| compound | symmetry | system | measured | functional | volume [Å³ per atom] |
|---|---|---|---|---|---|
| CuTl4Se3 | R3m, No. 160 | - | - | PBEsol | 27.1 |
| AlCu2Pt2 | I4/mmm, No. 139 | - | - | r2SCAN | 13.3 |
| PbSb2O6 | R-3m, No. 166 | at a pressure of 1.5 GPa | PbSb2O6 (P-31m) at ambient pressure: volume 14.54 Å³/atom (diffraction) | r2SCAN | 12.8 |
| Gd2O3 | R-3c, No. 167 | - | Gd2O3 (Ia-3): volume 15.70 Å³/atom (diffraction) | PBE | 15.6 |
| K2TeI2Cl4 | Pnnm, No. 58 | - | - | r2SCAN+rVV10 | 37.4 |
| ThGe(PO4)2 | P-1 | no spin | - | r2SCAN | 13.1 |
| K2NiS2 | Immm | - | - | r2SCANh | 22.6 |
| Mg4SrSb | Cmcm, No. 63 | - | - | PBEsol | 25.9 |